DFT results

TbZn (110)/La2Zr2O7 (110) stack
functional: r2SCAN+rVV10
shortest distance across: 2.13 Å
interface dipole: 1.38 eV

AgBi2Se3Cl (space group P21/m)
functional: r2SCAN shifted to the HSE06 gap + SOC
refractive index at long wavelengths: 3.85
electronic permittivity: 14.8
refractive index at 589 nm: 4.78
birefringence at long wavelengths: 0.742
birefringence at 589 nm: 1.054
onset of direct absorption at 1 per μm: 1.11 eV

La2Mg6In3 (space group #189)
functional: r²SCAN
bulk modulus: 44 GPa

Hf3Mn2Pt (space group #123)
functional: r²SCAN
remark: metallic, and in good metals electrons carry most of the heat
bulk over shear modulus: 2.20
longitudinal sound speed: 4.55 km/s
transverse sound speed: 2.42 km/s
mean sound speed: 2.71 km/s
Debye temperature: 317 K
minimum lattice thermal conductivity: 0.81 W/(m K)

MgPd4Ag (space group #65)
functional: r²SCAN
interband ε2 (3 eV): 9.2
interband ε2 (5 eV): 4.9

PdCu2Ag (space group #65)
functional: r²SCAN
mean Bader basin volume (Pd): 16.3 Å³
mean Bader basin volume (Cu): 11.6 Å³
mean Bader basin volume (Ag): 15.5 Å³

CdAu2Ag6Zn3 (space group #12)
functional: PET-OMat-S (machine-learned potential)
volume: 17.4 Å³/atom

Sc2FeGa (space group #123)
functional: r²SCAN
largest spin moment within a sphere: 2.43 μB

Rb2Pu2ZrS6 (space group C2/m)
functional: r2SCAN+rVV10
mean electron mass: 34.00 m_e

In2(CN2)3 (space group R-3c), interstitial N
functional: HSE
remark: further charges may be stable
transition level above valence band (0/-1): 2.20 eV
transition level below conduction band (0/-1): 1.17 eV
transition level above valence band (-1/-3): 3.18 eV
transition level below conduction band (-1/-3): 0.18 eV

La3IrGe3 (space group #12)
functional: r²SCAN
electrons per atom (filled shells, La 5d): 2.1
band centre from the Fermi level (filled shells, La 5d): -2.10 eV
electrons per atom (filled shells, La 4f): 0.2
band centre from the Fermi level (filled shells, La 4f): -1.62 eV
electrons per atom (filled shells, Ir 5d): 8.0
band centre from the Fermi level (filled shells, Ir 5d): -2.59 eV

La2O2Se (01-11)/Ba2SnO4 (001) heterojunction
functional: r2SCAN+rVV10 with HSE06 band edges
valence offset (film less substrate): 1.24 eV
conduction offset (film less substrate): 0.08 eV

orthorhombic CaVO3 (space group #62)
functional: r2SCAN+U
electrons per atom (filled shells, V 3d): 3.0
band centre from the valence band top (filled shells, V 3d): -3.74 eV
electrons per atom (filled shells, O 2p): 5.1
band centre from the valence band top (filled shells, O 2p): -3.67 eV

Al8SiO14 (space group #26)
functional: r²SCAN
refractive indices for light polarised (along a): 1.641
refractive indices for light polarised (along b): 1.615
refractive indices for light polarised (along c): 1.615

ErMn12 (space group #119)
functional: r²SCAN
plasma frequency: 1.24 eV
rms Fermi velocity: 1.76 ×10⁵ m/s
resistivity times mean free path: 60.4 ×10⁻¹⁶ Ω m²
lowest plasma frequency: 0.80 eV
highest plasma frequency: 1.82 eV
resistivity times mean free path along best axis: 28.4 ×10⁻¹⁶ Ω m²

BiAlO3 (space group #54)
functional: r²SCAN
highest polar longitudinal frequency: 842 cm-1

Rh (111) on VN (001)
functional: r2SCAN+rVV10
work of separation: 2.64 J/m²
work of adhesion (at most twice the metal's surface energy): 2.64 J/m²
contact angle: 90.5 degrees
spacing: 2.02 Å

NaMgF3 (space group Pnma)
functional: r²SCAN
energy of formation: -3.51 eV/atom
experiment: formation enthalpy = -1716 kJ/mol (298 K)

Pb7SnS6Se2 (space group #2), lead-site copper (CuPb) (next to 5 S and 1 Se), on 1 of 14 sublattice sites
functional: r²SCAN
lattice constant a: 4.244 Å
lattice constant b: 7.373 Å
lattice constant c: 14.48 Å
change in volume per atom: -1.254 %

Na6MnSe4 (space group #186)
functional: r2SCAN+rVV10 and HSE06
largest shear thickness coupling k2: 5.1 %
largest clamped film e31f: 0.31 C/m²
largest harvesting figure: 1.3 GPa

IrAu4Zn5 (space group P4/mmm), (101) surface, ending in AuZn over AuZn and IrZn
functional: r²SCAN
tensile surface stress averaged over directions: 2.2 N/m

Cu2SiTeS2 (space group #9)
functional: GGA-PBEsol
volume: 19.5 Å³/atom

NaTaNb12O33 (space group #47)
functional: r²SCAN
density: 4.26 g/cm³
energy above competing phases: 32 meV/atom
cohesive energy: 6.69 eV/atom

indium manganite (MnInO3) (space group #11)
functional: r2SCAN+U
hole mass (at 5° from the normal to the bc plane): 1.1 m_e
hole mass (along b): 5.4 m_e
hole mass (at 5° from c): 12 m_e

ZrTa2Mn9 (space group R-3m)
functional: r²SCAN
states at the Fermi level: 0.60 per eV per atom

HfTiSe2Te2 (space group #156)
functional: rev-vdW-DF2
density of states within about 0.2 eV of the Fermi level: 0.345 states/eV per atom

Ba3(PSe4)(PO4) (space group #2)
functional: r²SCAN
electronic permittivity by r2SCAN: 4.50

LaY3Mg4 (space group #123)
functional: r²SCAN
plasma frequency: 2.52 eV
rms Fermi velocity: 2.72 ×10⁵ m/s
resistivity times mean free path: 23.4 ×10⁻¹⁶ Ω m²
lowest plasma frequency: 2.51 eV
highest plasma frequency: 2.52 eV
resistivity times mean free path along best axis: 22.9 ×10⁻¹⁶ Ω m²

Sr3Mn2N4 (space group #52)
functional: r²SCAN
volume: 15.6 Å³/atom

NaMnPaSe4 (space group Imma)
functional: r2SCAN+rVV10 shifted to the HSE06 gap
calculated onset above band gap: 0.05 eV
onset of direct absorption at 10 per μm: 2.22 eV
direct absorption at 589 nm: 2.1 per μm
efficiency of an ideal solar cell 0.5 μm thick by direct absorption: 21.3 %

Pt3Ge(11-1) surface (space group #12), terminated by Pt over PtGe
functional: r²SCAN
work function: 5.30 eV

Zn2SnSiAs4 (space group I-4)
functional: r²SCAN
energy above hull: 7 meV/atom
cohesive energy: 3.06 eV/atom
density: 5.14 g/cm³
formation energy with spin-orbit coupling: -0.262 eV/atom